According to DFT (r2SCAN), RuMo₄V₅ [P4/mmm, no. 123] has a compression modulus of 246 GPa.
According to hybrid DFT (HSE06), AuPd₃Mg₄ [R3̄m, no. 166] has an average volume per atom of 16.3 Å³ per atom.
At the hybrid DFT (HSE06) level, a MnMg₄O₅(2 0 1) slab [C2/m, no. 12] (terminated by half a layer of O over Mg and O, from the bulk band edges) shows a CBM depth below vacuum of 0.61 eV.
According to hybrid DFT (HSE06), the B_Be-B_Be associate in wurtzite beryllium oxide [P6₃mc, no. 186] has a net spin moment at charge +2 of 0 μB, a net spin moment at charge 0 of 0 μB, a net spin moment at charge -1 of 1 μB and a net spin moment at charge -2 of 0 μB.
At the DFT (r2SCAN) level, a Mn₆ZrGe₆(0001) slab [P6/mmm, no. 191] (terminated by Ge over 3 Mn) shows a work function φ of 4.65 eV.
According to DFT (r2SCAN), an AlBrF₄(1 0 1) slab [P2₁/c, no. 14] has a surface formation energy of 0.37 J/m^2.
According to HSE06 + spin-orbit coupling, CuAgSr₂O₄ [P4/mmm, no. 123] has an intrinsic σ/τ at 300 K of 130 ×10¹⁸ per Ω m s, an intrinsic σ/τ at 600 K of 130 ×10¹⁸ per Ω m s and an intrinsic σ/τ at 900 K of 130 ×10¹⁸ per Ω m s.
At the DFT (r2SCAN) level, Ni2MnIn [Fm-3m] shows a μ_Ni of 0.52 μB and a μ_Mn of 3.85 μB. As measured, it has an ordered moment of 0.34 μB (for Ni, 15 K, XMCD) and an ordered moment of 3.7 μB (for Mn, 15 K, XMCD).
According to r²SCAN with HSE06 band edges, V on Cu's site in CuSi2P3 [Cc] (in the growth that favours it most) has a formation energy for EF in the middle of the band gap of 1.73 eV.
At the DFT (r2SCAN) level, Rh₃Mg₂Ge [Cmmm, no. 65] shows a CIE L* of 77, an a* (CIELAB colour) of 0.00, a CIELAB b* of 2 and a colour coordinate C* (CIELAB) of 2.
According to DFT (r2SCAN), a film of Pt₂Si on Cd₂SeTe(001) has an interfacial energy γ of 1.03 J/m^2.
At the DFT-PBEsol level, VTi₂Si₂Ge [Cmmm, no. 65] shows a lowest zone-center optical phonon frequency (negative if imaginary) of 58.91 cm-1.
At the RPA+ on HSE06's orbitals level, a pair of cation and anion vacancies (Schottky defect) in rock-salt sodium iodide shows a formation energy at infinite separation (fully ionized defects) of 1.77 eV.
At the r²SCAN+rVV10 level, YbTl₂P₂S₇ [C2/m, no. 12] shows a distance to the convex hull of 0.0 meV/atom, an E_coh of 3.77 eV/atom, a D_calc of 4.89 g/cc and a formation energy with SOC of -0.782 eV/atom.
At the DFT (r2SCAN) level, a Sn₂ZnNiPt₂La₃(0 1 0) slab [Amm2, no. 38] (12.9 Å thick layer) shows a surface formation energy of 1.02 J/m^2.
According to DFT (r2SCAN), Sn₆Co₆La [P6/mmm, no. 191] has a logarithmic derivative of the magnetic moment with respect to volume of 1.03 and a bulk modulus (K) of 107 GPa.
According to DFT-PBEsol, the neutral Mn_Ni defect in NiMn₂ [Pnma, no. 62] (supercell size: 24 atoms) (remark: doubtful) has a mean radial shift ⟨Δr⟩ of the defect's first neighbours (negative if inward) of -0.003 Å and a maximum atomic displacement in the host lattice of 0.032 Å.
According to r²SCAN with HSE06 band edges, the V_Al defect in Al₄CdAs₄Se [R3m, no. 160] (Wyckoff 3a (0, 0, 0.59), at the chemical potential limit that most favors the defect) (remark: further charges may be stable) has a formation energy for EF in the middle of the band gap of 2.30 eV.
At the DFT (r2SCAN) level, Ga₃V₄Ta [Immm, no. 71] shows a calculated Eg of 0.00 eV.
According to r²SCAN+rVV10, BiAuLa [C2/m, no. 12] has a partial DOS of La 5d states at EF per eV and La atom of 0.67, a partial DOS of La 4f states at EF per eV and La atom of 0.049, a partial DOS of Au 5d states at EF per eV and Au atom of 0.053, a partial DOS of Bi 6s states at EF per eV and Bi atom of 0.010 and a partial DOS of Bi 6p states at EF per eV and Bi atom of 0.11.
According to DFT (r2SCAN), Ta₂AcCsO₇ [P4/mmm, no. 123] has an electronic part of the relative permittivity at the r²SCAN level of 3.89.
According to DFT-PBEsol, Al₄N₂PAs [I4̄2m, no. 121] has an average volume per atom of 15.2 Å³ per atom.
At the r²SCAN+rVV10 level, CsRb2CeI8 [P2/m] shows a Cs 5p orbital occupancy per atom of 6.0, a normalized first moment of the occupied Cs 5p projected density of states about EF of -8.11 eV, a Rb 4p orbital occupancy per atom of 6.0, a normalized first moment of the occupied Rb 4p projected density of states about EF of -10.62 eV and a Ce 5d orbital occupancy per atom of 2.1.
According to DFT (r2SCAN), BeZn3S2Se2 [Amm2] has a lowest zone-center optical phonon frequency (negative if imaginary) of 64.02 cm-1, an orientation-averaged phonon thermal conductivity at 300 K of 13.62 W/mK and a Tr(κL)/3 at 300 K with zero isotopic mass variance of 14.29 W/mK.
According to DFT (r2SCAN), Sn₄Am₃BiO₁₄ [R3̄m, no. 166] has a distance to the convex hull of 6 meV/atom, an E_coh of 5.16 eV/atom, a D_calc of 9.17 g/cc and a formation energy with SOC of -2.329 eV/atom.
At the DFT (r2SCAN) level, AuPd₄Se₈ [F4̄3m, no. 216] shows a mean net atomic charge of Pd from Bader analysis of 0.32 e, a mean net atomic charge of Au from Bader analysis of 0.05 e and a mean net atomic charge of Se from Bader analysis of -0.17 e.
According to r²SCAN+rVV10 with HSE06 band edges, the V_Sb defect in BiSb₇Te₁₂ [C2/m, no. 12] (8j site at (0.15, 0.38, 0.19), most favorable growth conditions for the defect) has an E_f(q = +1, EF = E_VBM) of 1.11 eV, an E_f(q = 0, EF = E_VBM) of 0.65 eV, an E_f(q = -1, EF = E_VBM) of 0.65 eV, an E_f(q = -2, EF = E_VBM) of 0.65 eV and an E_f(q = -3, EF = E_VBM) of 0.66 eV.
At the DFT (r2SCAN) level, the N_S-Cl_S associate in 2H-molybdenum disulphide [P6₃/mmc, no. 194] shows a pair binding energy (Cl_S⁺¹ + N_S⁻¹ ⇌ (Cl_S–N_S)⁰, positive = bound) of 0.70 eV and a pair binding energy (Cl_S⁰ + N_S⁻¹ ⇌ (Cl_S–N_S)⁻¹, positive = bound) of 0.32 eV.
At the DFT (r2SCAN) level, Pd₃La₂O₉ [I23, no. 197] shows a calculated Eg of 1.56 eV.
At the hybrid DFT (HSE06) level, Cu₂ZrSc₃ [P4/mmm, no. 123] shows a C33 of 124.9 GPa, a C44 of 42.45 GPa, a Poisson's ratio (Voigt–Reuss–Hill average) of 0.288, a longitudinal sound speed in the polycrystalline material of 5.197 km s⁻¹, an aggregate shear-wave velocity VS of 2.836 km s⁻¹ and a Debye temperature from elastic wave velocities of 349.1 K.
According to r²SCAN with HSE06's shift, a-W₀.₃₃Te₀.₆₇O₂.₃₃ (remark: a learned potential made the glass) has a calculated Tauc bandgap Eg of 3.482 eV and a refractive index at 633 nm of 2.138.
According to r²SCAN+rVV10 with HSE06 band edges, O vacancy in SnB2O3F2 [P31m] (in the growth that favours it most) (remark: further charges may be stable) has a formation energy for EF in the middle of the band gap of 3.04 eV.